Calculated properties

formula & symmetry & system & measured & method & remark & result \\
\hline
TaCoRuIn & #216 & - & - & DFT (r2SCAN) & - & net magnetization 0.0 Bohr magnetons per atom \\
C14H40N6O16 & #2 & - & - & r²SCAN+rVV10 & - & formation energy per atom -0.7 eV/atom \\
KAuO2 & Pmmm & at 300 K & - & DFT (r2SCAN) & - & median group velocity of heat-carrying phonons along the direction of highest thermal conductivity 4.2 km s⁻¹; median τ of heat-carrying phonons along the κ_max direction 4.8 ps \\
HgTe & #62 & - & - & r²SCAN+rVV10 & - & stiffness coefficient c11 23.6 GPa; stiffness coefficient c12 13.8 GPa; stiffness coefficient c13 16.0 GPa; stiffness coefficient c22 66.4 GPa; stiffness coefficient c23 24.5 GPa; stiffness coefficient c33 25.6 GPa \\
monoclinic ZrO2 & - & neutral oxygen vacancy (VO) (on the site with bonds of Zr 2.15, Zr 2.17, Zr 2.26, Zr 2.27 Å), charge state 0 & - & RPA+ on r²SCAN's orbitals & this method missed its lab check & formation energy relative to ½ O2(g) 6.52 eV \\
InAl3Se4 & #186 & in the unit cell of InAl3Te4 & - & TASK & - & calculated lowest direct band-gap energy E_dir 1.697 eV \\
AgZrF6 & #2 & - & - & r²SCAN and HSE06 & - & frequency ω of the strongest infrared-active mode 453 cm^-1; intensity of the strongest infrared line 967 km/mol; total intensity of the IR-active modes 3267 km/mol; maximum polar-mode LO frequency ω_LO 646 cm^-1 \\
AgSbSn & #38 & - & - & hybrid DFT (HSE06) & - & mean density of states in a window of roughly ±0.2 eV centred on E_F 0.290 states/eV per atom; average electron speed at the Fermi level 11.09 10⁵ m/s \\
Co3Mn3Nb2O16 & #1 & - & - & r²SCAN+U & - & d(log moment)/d(log volume) 1.43; bulk modulus of elasticity 137 GPa \\
beta-ZnP2 & #14 & - & - & DFT (r2SCAN) & without LO-TO splitting & highest optical phonon frequency at Γ 468 cm^-1 \\
orthorhombic SrZrO3 & #62 & chromium on the zirconium site (CrZr) & - & r²SCAN with HSE06 band edges & - & E_ZPL (electron capture, initial charge 0) 3.10 eV; Franck–Condon shift for electron capture at charge 0 0.93 eV; ⟨ħω⟩ (e⁻ capture, initial q = 0) 78 meV; lower limit of the Huang-Rhys parameter for electron capture at q = 0 12.0; classical NMP barrier (e⁻ capture, initial charge state 0) 1.27 eV; emission maximum assuming radiative electron capture by a center of charge 0 2.17 eV \\
Ga3AlP4 & #215 & neutral phosphorus vacancy (VP), P-rich limit & - & DFT (r2SCAN) & - & unrelaxed defect formation energy 4.42 eV; variation of the total magnetic moment 1 μB \\
Y5W2C7 & Cmmm & - & - & DFT (r2SCAN) & metallic, and in good metals electrons carry most of the heat & Pugh ratio (K/G) 1.71; longitudinal wave velocity 6.19 km s⁻¹; sound velocity v_T (shear mode) 3.54 km s⁻¹; average sound speed v_avg 3.94 km s⁻¹; Debye temperature (Θ_D) 480 K; theoretical minimum κ_L 1.2 W/m·K \\
rutile GeO2 & - & zinc on the germanium site (ZnGe), site fraction 1/16 & - & DFT (PBEsol) & doubtful: the moment doesn't fit the electron count, so bands are partly filled on this k-mesh & net spin magnetization integrated over the cell 0.912 μB; maximum local spin moment 0.158 μB \\
Ta2CrSi2C5 & #156 & - & - & DFT (PBEsol) & doubtful & volume 12 A^3/atom \\
Na3NbSe2Te2 & #42 & - & - & PBEsol+D3(BJ) & - & formation energy per atom -0.7 eV/atom \\
infinite-layer SrFeO2 & #123 & - & - & r²SCAN+U & - & bulk modulus B 116 GPa \\
LaMg3Sn2 & #12 & - & - & DFT (r2SCAN) & - & average Bader volume per La atom 26.9 Å^3; average Bader volume per Mg atom 9.9 Å^3; average Bader volume per Sn atom 49.9 Å^3 \\
TiGaAl & I41/amd & - & - & DFT (r2SCAN) & - & Ti 3d PDOS at E_F (states/eV/Ti atom) 0.70; Ga 4s PDOS at E_F (states/eV/Ga atom) 0.031; Ga 4p PDOS at E_F (states/eV/Ga atom) 0.10; Al 3p PDOS at E_F (states/eV/Al atom) 0.10 \\
InTe-II & - & uniaxial strain ∥ [111]: -1% & unstrained InTe (Fm-3m): volume = 29.22 Å³/atom (diffraction) & N12 & - & volume 30 A^3/atom \\
Bi2Si2O7 & #12 & silicon vacancy (VSi), at the allowed chemical potentials that minimize its formation energy & - & r²SCAN with HSE06 band edges & - & defect formation energy at the valence band maximum (q = +3) 3.11 eV; defect formation energy at the valence band maximum (q = +1) 4.13 eV; defect formation energy at the valence band maximum (q = 0) 4.86 eV; defect formation energy at the valence band maximum (q = -1) 5.45 eV; defect formation energy at the valence band maximum (q = -2) 6.60 eV; defect formation energy at the valence band maximum (q = -4) 9.69 eV \\
Sr2LiO2Br & R-3m & - & - & DFT (r2SCAN) & - & lowest zone-centre optic mode frequency (negative when imaginary) 53.15 cm^-1; mean clamped-ion dielectric constant 3.067; long-wavelength refractive index n_∞ averaged over polarisation directions 1.751; optical birefringence (extraordinary minus ordinary) -0.096 \\
F-43m HfPdSn(110) on Pnma YAlO3(001) & - & - & - & r²SCAN+rVV10 with HSE06 band edges & - & valence band discontinuity ΔE_v (positive if higher in HfPdSn) 4.04 eV; conduction band discontinuity ΔE_c (positive if higher in HfPdSn) -2.74 eV \\
KFe2Br8 & #12 & - & - & r²SCAN+U+rVV10 & - & m_h* along b 1.1 mₑ; hole effective mass at 2° from the c axis 12 mₑ; m* of holes at 2° from the normal to (100) 36 mₑ \\
Sb4As2Te3 & #164 & - & - & a learned potential, on a structure that the potential relaxed and DFT didn't & - & volume of the MLFF-optimized structure without DFT optimization 28.02 A^3/atom; MLIP formation energy (MLIP-relaxed structure, no DFT relaxation) -0.032 eV/atom; machine-learned force field energy above the hull of competing phases (MLFF-optimised geometry, not optimised by DFT) 43 meV per atom \\
La2YCu3O6 & #12 & - & - & DFT (PBEsol) & - & unit-cell parameter a 15.58 Å; unit-cell edge length b 3.711 Å; c lattice constant 7.055 Å; theoretical density 5.383 g/cc; average nearest-neighbor distance 1.936 Å; interaxial angle β in the conventional cell 98.86 deg \\
Ca2PtRh3 & R-3m & - & - & hybrid DFT (HSE06) & - & volume 18 A^3/atom \\
melt-quenched amorphous SnZnGaOx (Sn:Zn:Ga = 78:15:7) & - & - & - & r²SCAN+rVV10 & a learned potential made the glass; this method failed its lab check; its conductivities tend to be low & harmonic (Allen-Feldman) thermal conductivity at 100 K 0.431 W/m·K; harmonic (Allen-Feldman) thermal conductivity at 150 K 0.575 W/m·K; harmonic (Allen-Feldman) thermal conductivity at 200 K 0.676 W/m·K; harmonic (Allen-Feldman) thermal conductivity at 250 K 0.747 W/m·K; harmonic (Allen-Feldman) thermal conductivity at 400 K 0.859 W/m·K; harmonic (Allen-Feldman) thermal conductivity at 500 K 0.893 W/m·K \\
BaAg2SnSe2S2 & C2 & - & - & r²SCAN and r²SCAN+rVV10 & signs depend on the cell's orientation & ionic contribution to the electro-optic coefficient r43 -2.84 pm/V; ionic contribution to the electro-optic coefficient r32 -2.76 pm/V; ionic contribution to the electro-optic coefficient r12 2.65 pm/V; ionic contribution to the electro-optic coefficient r61 2.52 pm/V; ionic contribution to the electro-optic coefficient r63 -1.04 pm/V; ionic contribution to the electro-optic coefficient r41 0.70 pm/V \\
MgYInSiO6 & #146 & - & - & DFT (PBEsol) & - & formation energy per atom -2.7 eV/atom \\
Be2(BO3)F & #167 & - & - & DFT (r2SCAN) & - & lattice vibrational free energy at 50 K 117 meV per atom; lattice vibrational free energy at 100 K 116 meV per atom; lattice vibrational free energy at 200 K 111 meV per atom; lattice vibrational free energy at 298 K 102 meV per atom; lattice vibrational free energy at 600 K 48 meV per atom; lattice vibrational free energy at 1000 K -72 meV per atom \\
Ir2NiSi & #140 & - & - & DFT (r2SCAN) & - & formation energy per atom -0.4 eV/atom \\